First-principles data

Within r2SCAN and r2SCAN+rVV10, Ga$_{2}$AlTe$_{3}$ (C2/m) is found to have an ion-clamped dielectric constant of 7.98, an ε$_{0}$ − ε$_{∞}$ of 1.96, an optical refractive index of 2.82, an optical birefringence of 0.384, a sub-gap reflectivity R of 0.228 and an electronic dipole polarizability of 30.9 Å³ per formula unit.

Within r2SCAN, Na$_{6}$Be$_{3}$(BO$_{3}$)$_{4}$ (R3c) is found to have an ion-clamped dielectric constant of 2.28, a lowest optical phonon frequency at Γ of 67 cm^-1, an ω$_{max}$(Γ) with LO–TO splitting of 1396 cm^-1 and a mean infrared-active phonon frequency of 206 cm^-1.

Within HSE06, Li2O2 (P-6m2) is found to have an ion-clamped dielectric constant of 2.67, an optical refractive index of 1.63, an optical birefringence of 0.285, a sub-gap reflectivity R of 0.058 and an electronic dipole polarizability of 2.79 Å³ per formula unit.

Bi2O2Se (C2/c) was studied in r2SCAN and r2SCAN+rVV10, where its ion-clamped dielectric constant equals 10.2, its ε$_{0}$ − ε$_{∞}$ equals 46.3, its optical refractive index equals 3.19, its optical birefringence equals 0.512, its sub-gap reflectivity R equals 0.274 and its electronic dipole polarizability equals 17.7 Å³ per formula unit. In the lab, Bi2O2Se (I4/mmm) shows an electronic permittivity of 13.3 (single crystal, in the basal plane, infrared reflectivity fit).

lutetium orthothiophosphate (LuPS$_{4}$) (P2$_{1}$/c) was studied in r2SCAN and r2SCAN+rVV10, where its ion-clamped dielectric constant equals 4.97, its ε$_{0}$ − ε$_{∞}$ equals 2.92, its optical refractive index equals 2.23, its optical birefringence equals 0.327, its sub-gap reflectivity R equals 0.145 and its electronic dipole polarizability equals 18.7 Å³ per formula unit.

CaZr$_{4}$O$_{9}$ (C2/m) was studied in HSE06, where its ion-clamped dielectric constant equals 4.23, its optical refractive index equals 2.06, its optical birefringence equals 0.102, its sub-gap reflectivity R equals 0.119 and its electronic dipole polarizability equals 21.5 Å³ per formula unit.

CN (Pnnm) was studied in HSE06, where its ion-clamped dielectric constant equals 4.81, its optical refractive index equals 2.19, its optical birefringence equals 0.130, its sub-gap reflectivity R equals 0.140 and its electronic dipole polarizability equals 1.64 Å³ per formula unit. Experiment gives CN (Pbca) a refractive index of 1.462 (film, at 670 nm, 100 K, two-laser interferometry).

CaMnF$_{4}$ (I4/mcm) was studied in r2SCAN+U and HSE06 (remark: has imaginary modes), where its ion-clamped dielectric constant equals 2.25, its optical refractive index equals 1.50, its optical birefringence equals 0.000, its sub-gap reflectivity R equals 0.040, its electronic dipole polarizability equals 5.36 Å³ per formula unit and its maximum polar-mode LO frequency ω$_{LO}$ equals 486 cm^-1.

Within r2SCAN, La3ZnAlS7 (P63) is found to have an ion-clamped dielectric constant of 6.13, an ε$_{0}$ − ε$_{∞}$ of 9.19, an optical refractive index of 2.48, an optical birefringence of 0.091, a sub-gap reflectivity R of 0.180 and an electronic dipole polarizability of 42.2 Å³ per formula unit.

LiHoS$_{2}$ (R$\bar{3}$m) was studied in HSE06, where its ion-clamped dielectric constant equals 5.20, its optical refractive index equals 2.28, its optical birefringence equals 0.183, its sub-gap reflectivity R equals 0.152 and its electronic dipole polarizability equals 11.2 Å³ per formula unit.

Within HSE06, BaFe(AsO$_{4}$)$_{2}$ (C2/m) is found to have an ion-clamped dielectric constant of 4.13, an optical refractive index of 2.03, an optical birefringence of 0.242, a sub-gap reflectivity R of 0.116 and an electronic dipole polarizability of 20.7 Å³ per formula unit.

CsCuNpS$_{3}$ (Cmcm) was studied in HSE06, where its ion-clamped dielectric constant equals 5.47, its optical refractive index equals 2.34, its optical birefringence equals 0.515, its sub-gap reflectivity R equals 0.161 and its electronic dipole polarizability equals 22.2 Å³ per formula unit.

AlW2MoO8 (P2/c) was studied in r2SCAN+U and HSE06, where its ion-clamped dielectric constant equals 6.11, its ε$_{0}$ − ε$_{∞}$ equals 12.1, its optical refractive index equals 2.47, its optical birefringence equals 0.156, its sub-gap reflectivity R equals 0.180 and its electronic dipole polarizability equals 19.5 Å³ per formula unit.

Within r2SCAN, cadmium hexacyanoruthenate(II) (Cd$_{2}$Ru(CN)$_{6}$) (P$\bar{3}$1m) is found to have an ion-clamped dielectric constant of 3.64, an ε$_{0}$ − ε$_{∞}$ of 3.15, an optical refractive index of 1.91, an optical birefringence of 0.139, a sub-gap reflectivity R of 0.098 and an electronic dipole polarizability of 25.9 Å³ per formula unit.

Within r2SCAN, Ba$_{2}$CuO$_{2}$F (R$\bar{3}$m) is found to have an ion-clamped dielectric constant of 3.49, an ε$_{0}$ − ε$_{∞}$ of 7.81, an optical refractive index of 1.87, an optical birefringence of 0.136, a sub-gap reflectivity R of 0.092 and an electronic dipole polarizability of 14.0 Å³ per formula unit.

Within r2SCAN, Rb$_{3}$PdF$_{5}$ (P4/mbm) (remark: has imaginary modes) is found to have an ion-clamped dielectric constant of 2.30, an optical refractive index of 1.52, an optical birefringence of 0.025, a sub-gap reflectivity R of 0.042, an electronic dipole polarizability of 12.7 Å³ per formula unit and a maximum polar-mode LO frequency ω$_{LO}$ of 572 cm^-1.

SrLa3Mn3CrO12 (R3) was studied in r2SCAN+U and HSE06, where its ion-clamped dielectric constant equals 9.24, its ε$_{0}$ − ε$_{∞}$ equals 23.1, its optical refractive index equals 3.04, its optical birefringence equals 0.401, its sub-gap reflectivity R equals 0.255 and its electronic dipole polarizability equals 41.1 Å³ per formula unit.

Within r2SCANh, defect chalcopyrite cadmium gallium telluride is found to have an ion-clamped dielectric constant of 7.97, a lowest optical phonon frequency at Γ of 53 cm^-1 and an ω$_{max}$(Γ) with LO–TO splitting of 224 cm^-1.

Within r2SCAN+U and PBEsol+U, CeSF (P4/nmm) is found to have an ion-clamped dielectric constant of 6.00, an ε$_{0}$ − ε$_{∞}$ of 13.5, an optical refractive index of 2.45, an optical birefringence of 0.326, a sub-gap reflectivity R of 0.177 and an electronic dipole polarizability of 8.32 Å³ per formula unit. Measurements on CeSF (P4/nmm) find a refractive index of 2.03 (at 589 nm, middle principal value).

Within HSE06, MgAl$_{2}$TiO$_{6}$ (R3) is found to have an ion-clamped dielectric constant of 3.70, an optical refractive index of 1.92, an optical birefringence of 0.062, a sub-gap reflectivity R of 0.100 and an electronic dipole polarizability of 10.5 Å³ per formula unit.

lutetium disilicate (Lu$_{2}$Si$_{2}$O$_{7}$) (P2$_{1}$/c) was studied in r2SCAN, where its ion-clamped dielectric constant equals 3.13, its ε$_{0}$ − ε$_{∞}$ equals 5.84, its optical refractive index equals 1.77, its optical birefringence equals 0.052, its sub-gap reflectivity R equals 0.077 and its electronic dipole polarizability equals 13.5 Å³ per formula unit. Experiment gives Lu2Si2O7 (C2/m) a refractive index of 1.74 (Ce-doped).

Cs$_{2}$HgSe$_{2}$ (Pbam) was studied in r2SCAN and r2SCAN+rVV10, where its ion-clamped dielectric constant equals 3.91, its ε$_{0}$ − ε$_{∞}$ equals 2.72, its optical refractive index equals 1.98, its optical birefringence equals 0.345, its sub-gap reflectivity R equals 0.108 and its electronic dipole polarizability equals 23.5 Å³ per formula unit.

Within HSE06, AgZn$_{2}$GaS$_{4}$ (I$\bar{4}$2m) is found to have an ion-clamped dielectric constant of 5.46, an optical refractive index of 2.34, an optical birefringence of 0.017, a sub-gap reflectivity R of 0.161 and an electronic dipole polarizability of 23.4 Å³ per formula unit.

NaScTi$_{2}$O$_{6}$ (R$\bar{3}$) was studied in PBE0, where its ion-clamped dielectric constant equals 3.53, its lowest optical phonon frequency at Γ equals 117 cm^-1 and its ω$_{max}$(Γ) with LO–TO splitting equals 792 cm^-1.